Experimentally, Mo2Y2O7 (Fd-3m) has a volume of 12.17 Å³/atom (diffraction). Within r2SCAN+U, at 300 K with vibrations, Mo2Y2O7 in I4_1/a is found to have a vibrationally corrected r²SCAN+U equilibrium volume at room temperature of 12.56 A^3/atom.